Simulation summary

- SrMgPdGe2 (I-4m2), +3% shear strain between [100] and [001]: HSE lowest optical phonon at the zone centre (negative if imaginary) 86.73 cm⁻¹
- rhombohedral YScSe$_2$ (R3m): r²SCAN ratio of the second-greatest to the greatest of the three principal plasma energies 1, share of sunlight that a flat surface absorbs 49 %, transmittance of daylight through a film 10 nm thick 68 %, plasmonic quality −ε1/ε2 at 633 nm 0.73, reflectance at 633 nm 51 %, contrast of the reflectance between polarisations at 633 nm 18 points
- (0 0 1) gamma-B surface, top layer B, then B and 3 B: r²SCAN outer atoms move out from slab middle (B) -0.23 Å
- monoclinic LaPO$_4$ (P2$_1$/c): r²SCAN mean linear thermal expansion (100 K) 4.4 ppm/K, mean linear thermal expansion (200 K) 6.8 ppm/K, mean linear thermal expansion (300 K) 7.8 ppm/K, mean linear thermal expansion (400 K) 8.3 ppm/K, mean linear thermal expansion (500 K) 8.6 ppm/K, mean linear thermal expansion (700 K) 9.0 ppm/K [expt.: linear thermal expansion coefficient = 10.5 10⁻⁶/K (monazite)]
- La3AuN (P4/mbm): r2SCAN+rVV10 permittivity at 633 nm (ε1) -3.9, permittivity at 633 nm (ε2) 13
- orthorhombic FeNiRhIr (Pmm2): r²SCAN electrons per atom (filled shells, Fe 3d) 6.5, band centre from the Fermi level (filled shells, Fe 3d) -3.58 eV, electrons per atom (filled shells, Ni 3d) 8.7, band centre from the Fermi level (filled shells, Ni 3d) -2.24 eV, electrons per atom (filled shells, Rh 4d) 8.3, band centre from the Fermi level (filled shells, Rh 4d) -2.87 eV
- triclinic C$_{14}$H$_{14}$CoN$_2$O$_4$ (P$\bar{1}$): r2SCAN+rVV10 bulk modulus 20 GPa
- tetragonal CaMgGa$_2$Al (I$\bar{4}$m2): optB88-vdW volume 21.4 Å³ per atom
- P42/mnm TaO2(110) on P21/c La2SiO5(010): r2SCAN+rVV10 with HSE06 band edges (remark: this method failed a lab check: a barrier's change between two metals on one substrate) electron barrier 1.71 eV, hole barrier 4.53 eV
- Sc5Mg2Rh2Ag (P4/mbm): r²SCAN plasma frequency 2.55 eV, rms Fermi velocity 2.56 ×10⁵ m/s, resistivity times mean free path 21.9 ×10⁻¹⁶ Ω m², lowest plasma frequency 2.05 eV, highest plasma frequency 3.34 eV, resistivity times mean free path along best axis 14.6 ×10⁻¹⁶ Ω m²
- orthorhombic Al$_2$SeO$_6$ (Pnnm), at 300 K: r²SCAN lattice thermal conductivity (a) 23 W/(m K), lattice thermal conductivity (b) 30 W/(m K), lattice thermal conductivity (c) 28 W/(m K)
- hexagonal Zr$_5$CoIn$_3$ (P6$_3$/mcm): r²SCAN volume 21.4 Å³ per atom
- CsBe4P3 (P4/mmm): HSE calculated band gap 1.45 eV
- GeSiTe3 (P-1): HSE calculated band gap 1.82 eV
- monoclinic CsRbCdSn (P2$_1$/m): r²SCAN mean electron mass 0.62 electron masses
- zinc-blende GaAs (F$\bar{4}$3m), As-on-Ga antisite neighboring a Te dopant on an As site: HSE binding energy (positive if they attract) (Fermi level at the valence band's top) -0.86 eV, binding energy (positive if they attract) (Fermi level at mid-gap) 0.30 eV, binding energy (positive if they attract) (Fermi level at the conduction band's bottom) 0.49 eV, binding energy (positive if they attract) (between neutral defects) 0.49 eV
- AgPtF5 (C2/c), (010) surface, ending in 2 F over Ag, from the bulk band edges: HSE surface electron affinity 6.40 eV
- tetragonal InBi (P4/nmm): LDA volume 28.6 Å³ per atom [expt.: volume = 29.88 Å³/atom (diffraction)]
- trigonal AgCuF$_6$ (P312): r2SCAN and HSE06 electronic permittivity 5.32, ionic permittivity 2.55, refractive index 2.31, birefringence 0.265, reflectance below the gap 0.156, electronic polarisability 13.4 Å³ per formula unit
- Hf$_4$ZrSe$_{10}$, isolated sheet, +3% biaxial strain in its plane: r²SCAN ionization potential 6.22 eV
- orthorhombic LaCrN$_2$ (Cmce): r²SCAN resistivity times mean free path along worst axis 36.3 ×10⁻¹⁶ Ω m²
- monoclinic Tl$_2$Nb$_3$Cl$_9$ (C2/m): r2SCAN+rVV10 energy above hull 0.0 meV/atom, cohesive energy 4.15 eV/atom, density 4.78 g/cm³, formation energy with spin-orbit coupling -1.497 eV/atom
- orthorhombic La$_3$CuO$_2$S$_3$ (Pnma), vacancy on the La sublattice, site 4c at 0.37 0.25 0.1, in the growth that favours it most: r2SCAN with HSE06 band edges (remark: further charges may be stable) formation energy with Fermi level in mid gap 0.34 eV
- rhombohedral DyScP$_2$ (R$\bar{3}$m): r²SCAN energy given off on taking up solid Al 0.02 eV per Al atom, mass that the first step takes up as Al 40.1 %
- Al2B (P-3m1): r²SCAN (remark: without LO-TO splitting) top optical phonon 1068 cm⁻¹
- tetragonal Ca$_2$Ir$_4$CuGe$_3$ (P$\bar{4}$m2): r²SCAN elastic constant (C11) 214 GPa, elastic constant (C12) 101 GPa, elastic constant (C13) 131 GPa, elastic constant (C33) 221 GPa, elastic constant (C44) 46.4 GPa, elastic constant (C66) 64.6 GPa
- triclinic C$_{10}$H$_{12}$F$_6$FeN$_4$O$_6$S$_2$ (P$\bar{1}$): r2SCAN+rVV10 elastic constant (C11) 15.8 GPa, elastic constant (C12) 8.4 GPa, elastic constant (C13) 9.1 GPa, elastic constant (C22) 23.6 GPa, elastic constant (C23) 10.1 GPa, elastic constant (C33) 32.6 GPa
- monoclinic C$_{12}$H$_{15}$BN$_2$ (P2$_1$/m): r2SCAN+rVV10 calculated least direct gap 3.26 eV
- CuBr (111)B/hexagonal ZnS (0001)A [4H polytype] interface, fit 2: r2SCAN+rVV10 with HSE06 band edges valence offset (film less substrate) 1.12 eV, conduction offset (film less substrate) -0.133 eV
- orthorhombic CdZn$_3$Se$_4$ (Amm2), In dopant on a Cd site: r2SCAN+rVV10 with HSE06 band edges transition level below conduction band (+1/0) 0.02 eV
- monoclinic Ag$_2$B$_2$TeS$_2$Se (C2): PET-OMat-S (machine-learned potential) (remark: doubtful: the cell and its end members may not have kept one structure) energy of mixing from Ag2B2S3Se and Ag2B2Te3Se in the C2 structure -3.221 meV/atom
- orthorhombic Mg$_5$Ni$_6$Si (Immm): r²SCAN plasma frequency 5.26 eV, rms Fermi velocity 5.00 ×10⁵ m/s, resistivity times mean free path 9.33 ×10⁻¹⁶ Ω m², lowest plasma frequency 5.01 eV, highest plasma frequency 5.56 eV, resistivity times mean free path along best axis 8.40 ×10⁻¹⁶ Ω m²